Calculated properties

Q: What does hybrid DFT (HSE06) give for tetragonal GaMg2NaS4 in I-4?
A: The calculated minimum direct energy gap is 3.73 eV.

In the lab, Bi2Te2S (R-3m) shows a band gap of 0.22 eV (polycrystal, from the Seebeck coefficient against temperature) and a density of 7.3 g/cm³ (tetradymite).
Task: estimate the HSE06+D3 result for rhombohedral Bi2Te2S in R-3m.
Answer: calculated minimum direct energy gap 0.44 eV, D_calc 7.94 g/cm^3 and energy relative to competing phases -5 meV per atom

Q: What does hybrid DFT (HSE06) give for triclinic PbTaBF10 in P1?
A: The calculated minimum direct energy gap is 7.35 eV.

Q: What does hybrid DFT (HSE06) give for monoclinic PdICl in P21/c?
A: The calculated minimum direct energy gap is 1.95 eV.

Q: What does hybrid DFT (HSE06) give for monoclinic Pb2Li2S3 in C2/c?
A: The calculated minimum direct energy gap is 1.56 eV.

Q: What does hybrid DFT (HSE06) give for AlGeTe3 in C2/m?
A: The calculated minimum direct energy gap is 1.86 eV.

Task: estimate the hybrid DFT (HSE06) result for monoclinic Sc2BaF8 in C2/m.
Answer: calculated minimum direct energy gap 8.06 eV

Q: What does DFT (r2SCAN) give for orthorhombic MnBaS2 in Pnma?
A: The calculated minimum direct energy gap is 2.07 eV.

Task: estimate the hybrid DFT (HSE06) result for tetragonal Ac2TeSeF2 in P4/nmm.
Answer: calculated minimum direct energy gap 1.61 eV

Task: estimate the r²SCAN+U result for CoMnFeOsO6 in R3.
Answer: calculated minimum direct energy gap 1.39 eV

Task: estimate the hybrid DFT (HSE06) result for tetragonal ZnCuNaTe2 in I-4m2.
Answer: calculated minimum direct energy gap 1.60 eV

Experiment gives Ca3GeO (Imma) an optical gap of 0.8 eV (from a Tauc plot for a direct gap, at room temperature, by diffuse reflectance, on a pressed powder).
Task: estimate the DFT (r2SCAN) result for Ca3GeO in P-62c.
Answer: calculated minimum direct energy gap 0.87 eV